First-principles data

* Ge2Te3I4 [R-3m]: r2SCAN+D4 volume 36 Å³ per atom
* tetragonal NbBiO4 [I4_1/a]: DFT-HSE06 volume 13 Å³ per atom; vs observed: NbBiO4 (P-1): volume 13.55 Å³/atom (diffraction)
* wurtzite CdTe: DFT (LDA) volume 34 Å³ per atom; vs observed: CdTe (F-43m): volume 34.01 Å³/atom (diffraction)
* hexagonal RuTiP [P-62m]: DFT-r2SCAN volume 14 Å³ per atom
* Pb2As [P-3m1]: r2SCAN+rVV10 volume 29 Å³ per atom
* YGa2 [P6/mmm], -0.75% biaxial strain in the (11-20) plane: DFT-PBEsol volume 20 Å³ per atom; vs observed: unstrained YGa2 (P6/mmm): volume 21.05 Å³/atom (diffraction)
* trigonal SnCa2S3 [P-3m1]: DFT-HSE06 volume 24 Å³ per atom
* MnFeBO4 [Pnma]: DFT-r2SCAN volume 10 Å³ per atom